Ba2DyTaO6 (I4/m) / PBEsol, harmonic, at constant volume / vibrational heat capacity at 298 K from PBEsol harmonic phonon calculations: 209 J/(mol K)
wurtzite zinc sulfide (ZnS) / PET-OMAD-S (machine-learned potential) / wavenumber of the lowest-lying optical phonon at the Brillouin zone centre (negative if imaginary): 71.43 cm⁻¹ / directionally averaged linear coefficient of thermal expansion (CTE) at 300 K: 8.506 ppm/K / basal-plane linear expansion coefficient α⊥ at 300 K: 8.646 ppm/K / linear expansion coefficient α∥c at 300 K: 8.227 ppm/K / Grüneisen parameter at 300 K: 0.984 / constant-pressure heat capacity at 300 K: 45.34 J/(mol K) [expt.: linear thermal expansion coefficient 6.2 10⁻⁶/K (wurtzite 2H, 298 K, average coefficient); ZnS (phase not stated): heat capacity 11 cal/(mol K); ZnS (zincblende, F-43m): Grüneisen parameter -0.14 (low-temperature limit, from thermal expansion)]
cesium tetrachloroaluminate (CsAlCl₄) (Pnma, no. 62), temperature: 300 / PET-MAD, anharmonic (SCPH), at 300 K (on a structure that the potential relaxed and DFT didn't) / SCPH atomic volume at 300 K using a machine learning interatomic potential: 34.32 Å3/atom / vibrational entropy at 300 K from SCPH with a machine-learning potential: 251.4 J/(mol K) [expt.: volume 32.35 Å³/atom (diffraction)]
wurtzite boron nitride (BN), 4 GPa / PET-OMAD-S (machine-learned potential) / wavenumber of the lowest-lying optical phonon at the Brillouin zone centre (negative if imaginary): 446.7 cm⁻¹ / directionally averaged linear coefficient of thermal expansion (CTE) at 300 K: 1.628 ppm/K / basal-plane linear expansion coefficient α⊥ at 300 K: 1.365 ppm/K / linear expansion coefficient α∥c at 300 K: 2.153 ppm/K / Grüneisen parameter at 300 K: 0.786 / constant-pressure heat capacity at 300 K: 16.788 J/(mol K) [expt.: BN (wurtzite (w-BN), P63mc) at ambient pressure: linear thermal expansion coefficient 2.7 10⁻⁶/K; BN (wurtzite, P63mc) at ambient pressure: linear thermal expansion coefficient 2.3 10⁻⁶/K (in the basal plane, 300 K), linear thermal expansion coefficient 2.7 10⁻⁶/K (along c, 300 K), heat capacity 16.63 J/(mol K) (298 K)]